Computed values

Q: What does HSE06 give for GaAl(BO3)2 (No. 148)?
A: The calculated smallest direct gap is 7.06 eV, the ρ_calc is 4.33 g/cm^3 and the energy above the lowest-energy combination of other phases is 12 meV/atom.

Q: What does PBEsol give for dolomite CaMgC2O6 (R-3) (at 9 GPa)?
A: The calculated minimum vertical band gap is 5.499 eV.

Task: estimate the PBE0 result for zircon-type TaBO4.
Answer: calculated bandgap 6.0 eV

Q: What does r2SCAN+rVV10 give for TaBS (No. 194)?
A: The ρ_calc is 8.89 g/cm^3, the energy above the lowest-energy combination of other phases is -52 meV/atom, the cohesive energy per atom is 6.96 eV atom⁻¹ and the DOS at E_F is 0.05 per eV per atom.

Q: What does PBE give for Mg3PtAu2In3 (No. 189)?
A: The ρ_calc is 9.08 g/cm^3, the energy above the lowest-energy combination of other phases is 8 meV/atom, the cohesive energy per atom is 3.03 eV atom⁻¹ and the DOS at E_F is 0.37 per eV per atom.

Task: estimate the r2SCAN result for Tl2SrCl4 (No. 139).
Answer: mean atomic volume 29 Å³ per atom

Q: What does r2SCAN give for Mg2B24C (No. 118) (remark: without LO-TO splitting)?
A: The highest Γ-point phonon frequency is 1121 cm⁻¹.

Q: What does r2SCAN with the coupling to phonons give for YCH (No. 12)?
A: The electronic specific heat coefficient γ calculated with r2SCAN is 2.22 mJ/(mol K²).

Task: estimate the r2SCAN result for LaAcRu4 (No. 216).
Answer: magnetic moment 0.6 μ_B/atom

In the lab, Th3N4 (R-3m) shows a band gap of 1.7 eV.
Q: What does HSE06 give for Th3N4 (R-3m)?
A: The calculated bandgap is 2.4 eV.

Task: estimate the PBEsol with the coupling to phonons result for TaSiP (P4/nmm).
Answer: electronic heat capacity coefficient γ_el 1.94 mJ/(mol K²)

Task: estimate the PBEsol result for SrCAs2 (R-3m).
Answer: formation energy from the elements 0.3 eV atom⁻¹

Q: What does r2SCAN+rVV10 give for BiBO3 (P21/c)?
A: The formation energy from the elements is -2.0 eV atom⁻¹.

Experiment gives VO (Fm-3m) a density of 5.758 g/cm³.
Task: estimate the PBE+U result for VO (No. 166).
Answer: ρ_calc 5.33 g/cm^3

Q: What does r2SCAN give for CsRaSn4 (No. 216)?
A: The formation energy from the elements is -0.3 eV atom⁻¹.

Q: What does HSE06 give for K2O (No. 12)?
A: The calculated bandgap is 1.2 eV.

Task: estimate the r2SCAN+U result for K5Co3O8 (No. 82) (remark: the magnetic order is undecided).
Answer: magnetic moment 0.4 μ_B/atom

Task: estimate the r2SCAN+U result for Tl3Cr4O12 (R3).
Answer: mean atomic volume 16 Å³ per atom

Q: What does HSE06 give for ScGeBO5 (No. 15)?
A: The calculated smallest direct gap is 6.17 eV.

Q: What does HSE06 give for CuB2AsS2 (I-4m2)?
A: The calculated smallest direct gap is 1.05 eV.

Task: estimate the r2SCAN result for Cs4SnCl6 (No. 167).
Answer: mean atomic volume 38 Å³ per atom

Q: What does r2SCAN give for Na10Fe2O7 (No. 8)?
A: The ρ_calc is 2.39 g/cm^3, the energy above the lowest-energy combination of other phases is 75 meV/atom and the cohesive energy per atom is 3.49 eV atom⁻¹.

Task: estimate the G₀W₀@r2SCAN result for MgIn2Se4 (No. 166) (gap: G0W0, wavelength: 589, thickness: 500).
Answer: calculated E_g (G0W0, target gap for shifting the spectrum) 1.74 eV

Q: What does r2SCAN give for PtSnTe (Pca21)?
A: The magnetic moment is 0.0 μ_B/atom.